PBE0 run on tetragonal HfO₂ [I4/m] (remark: without LO-TO splitting) finished: maximum zone-center phonon frequency (no LO-TO splitting) = 768 cm^-1; vs expt.: HfO2 (P21/c): highest zone-centre phonon 773 cm⁻¹ (Raman scattering)
DFT (PBEsol) run on Ba4Si2SeS7 [P1] finished: G_Hill = 17.52 GPa, Young's modulus E in the Hill approximation = 44.37 GPa, highest zone-center phonon frequency of the computed cell = 529.2 cm^-1, enthalpy of mixing ΔH_mix from the P21/m end members Ba₂SiSe₄ and Ba₂SiS₄ = 7.004 meV per atom, isotropic Poisson ratio (VRH) = 0.267, longitudinal wave velocity of the polycrystalline aggregate = 3.668 km s⁻¹
HSE06 with spin–orbit coupling run on tetragonal In₃CuP₂Te₂ [P-4m2] finished: electrical conductivity per relaxation time σ/τ of the undoped material at 600 K = 0.0035 ×10¹⁸ per Ω m s, electrical conductivity per relaxation time σ/τ of the undoped material at 900 K = 0.060 ×10¹⁸ per Ω m s
r²SCAN+U run on Co3(P2O7)2 [P21/c] finished: band gap pressure coefficient = -8.3 meV/GPa, calculated ∂Eg/∂(ln V) = 0.55 eV, calculated volume deformation potential of the minimum direct band gap = 0.54 eV, relative change in magnetic moment per unit volumetric strain, (dM/M)/(dV/V) = -0.02, incompressibility K = 65.5 GPa
r²SCAN with spin–orbit coupling run on D022 Al₃Ta [I4/mmm] (remark: The undoped crystal's own electrons and holes change the coefficient by 10 μV/K or more up to 10²¹ per cm³ at 300 K, up to 10²¹ at 600 K and up to 10²¹ at 900 K, and the second set's often at heavier doping and lower temperature too. Those values, of which some even have their sign reversed, hang on the overlap, and on giving electrons and holes the same relaxation time. HSE06 gives these bands no gap) finished: a-axis electrical conductivity per relaxation time σ/τ of the undoped material at 300 K = 53 ×10¹⁸ per Ω m s, a-axis electrical conductivity per relaxation time σ/τ of the undoped material at 600 K = 59 ×10¹⁸ per Ω m s, a-axis electrical conductivity per relaxation time σ/τ of the undoped material at 900 K = 67 ×10¹⁸ per Ω m s, intrinsic σ/τ along c at 300 K = 44 ×10¹⁸ per Ω m s, intrinsic σ/τ along c at 600 K = 58 ×10¹⁸ per Ω m s, intrinsic σ/τ along c at 900 K = 73 ×10¹⁸ per Ω m s
r²SCAN with spin–orbit coupling run on Y6TeO12 [R-3], electrons finished: Seebeck coefficient at 900 K and a carrier concentration of 1e+18 cm⁻³ = -631 uV/K, Seebeck coefficient at 900 K and a carrier concentration of 1e+19 cm⁻³ = -433 uV/K, Seebeck coefficient at 900 K and a carrier concentration of 1e+20 cm⁻³ = -242 uV/K, Seebeck coefficient at 900 K and a carrier concentration of 1e+21 cm⁻³ = -83 uV/K
r2SCAN meta-GGA run on orthorhombic Pd₃RhBa₈ [C222] finished: C44 = 7.7 GPa, C55 = 8.1 GPa, C66 = 7.2 GPa
r²SCAN with spin–orbit coupling run on TlSe-type In₀.₅Ga₀.₅Te, hole carriers (remark: The undoped crystal's own electrons and holes change the coefficient by 10 μV/K or more up to 10²⁰ per cm³ at 300 K, up to 10²⁰ at 600 K and up to 10²⁰ at 900 K, and the second set's often at heavier doping and lower temperature too. Those values, of which some even have their sign reversed, hang on the overlap, and on giving electrons and holes the same relaxation time. r2SCAN can close a real gap. HSE06 gives these bands a gap of 0.05 eV) finished: Seebeck coefficient at 300 K and a carrier concentration of 1e+18 cm⁻³ = -12 uV/K, Seebeck coefficient at 300 K and a carrier concentration of 1e+19 cm⁻³ = 7 uV/K, Seebeck coefficient at 300 K and a carrier concentration of 1e+20 cm⁻³ = 74 uV/K, Seebeck coefficient at 300 K and a carrier concentration of 1e+21 cm⁻³ = 14 uV/K
HSE06 hybrid DFT run on Sc6WO12 [R-3] finished: calculated lowest direct bandgap = 4.83 eV, calculated Eg^SOC = 4.61 eV
r²SCAN+rVV10 run on tetragonal NbP(001)/CsCl-type YbPd(110) junction finished: shortest interatomic distance across the interface = 2.69 Å
r²SCAN+rVV10 run on triclinic C₁₆H₂₆FeSe₂Si₂ [P-1] finished: formation enthalpy = -0.10 eV per atom
r2SCAN meta-GGA run on YSc3O6 [P21/m], self-trapped electron (remark: no self-trapped carrier was found) finished: energy gain upon self-trapping = 0.00 eV
r2SCAN meta-GGA run on SrMg2Al2N4 [Cm] finished: highest linear electro-optical (Pockels) coefficient = 2.25 pm/V, largest EO figure of merit n³r = 24.1 pm/V, maximum n³r/ε with ε along the applied field = 1.83 pm/V
r²SCAN+rVV10 run on cubic Fr₂NaCmI₆ [Fm-3m] finished: absolute difference between majority- and minority-spin VBM energies = 0.00 eV, spin splitting between the conduction band edges = 0.73 eV
SCAN+rVV10 run on VHg [Pm-3m] (remark: not the ground state) finished: net magnetization = 1.29 μB per atom
r²SCAN with spin–orbit coupling run on monoclinic Al₂Zn₂S₅ [P2₁], n-type carriers finished: (PF/τ)_max (300 K, abs(S) ≥ 100 μV/K) = 2.2 ×10¹⁰ W/(m K² s)
LDA+U run on rhombohedral MnTiO₃ [R3c] finished: max. atomic spin moment ms = 4.086 Bohr magnetons; vs expt.: ordered moment 3.9 μB (for Mn, at 2 K, by neutron diffraction)
r2SCAN meta-GGA run on cubic HgGd [Pm-3m] finished: N(EF) with SOC = 0.77 per eV per atom
r2SCAN meta-GGA run on orthorhombic ordered Mg₀.₇₅Hg₀.₂₅S [Pmn2₁] (remark: signs depend on the cell's orientation) finished: d15 = 14.0 pC/N, d24 = 13.6 pC/N, d31 = 5.0 pC/N, d32 = 5.1 pC/N, d33 = -9.9 pC/N
HSE06 hybrid DFT run on Ga2GeO5 [Pnnm], Ta substituting for Ge, 1 in 4 (remark: doubtful: it includes the strain energy of another functional's geometry) finished: substitutional energy = -0.92 eV
r²SCAN+rVV10 run on Zn3Al2Te6 [R3], at 300 K finished: lattice thermal conductivity κL in the a direction = 4.6 W m-1 K-1, κL along b = 4.6 W m-1 K-1, c-axis phonon thermal conductivity kph = 5.0 W m-1 K-1
r²SCAN with HSE06 band edges run on hexagonal Li₃P, Si_P finished: zero-phonon transition energy for hole capture by the q = -1 defect = 0.82 eV, lattice relaxation energy for hole capture by the -1 charge state = 0.23 eV, average vibrational quantum for hole capture by a center of charge -1 = 46 meV, lower limit on the Huang–Rhys factor for hole capture by a center of charge -1 = 5.1, classical barrier for nonradiative hole capture in charge state -1 = 0.37 eV, PL band maximum ħω_max for radiative capture of a VBM hole in charge state -1 = 0.59 eV
r²SCAN+rVV10 run on rhombohedral PuCsSeS [R3m] finished: valence-band hole effective mass within the ab plane = 0.47 m0
HSE06 with spin–orbit coupling run on CdS0.9375Se0.0625/MgSe on InP(110) finished: conduction-band edge of MgSe above that of CdS₀.₉₃₇₅Se₀.₀₆₂₅ = 1.207 eV, valence-band edge of CdS₀.₉₃₇₅Se₀.₀₆₂₅ above that of MgSe = 0.299 eV, calculated band gap of CdS₀.₉₃₇₅Se₀.₀₆₂₅ = 2.028 eV, calculated band gap of MgSe = 3.533 eV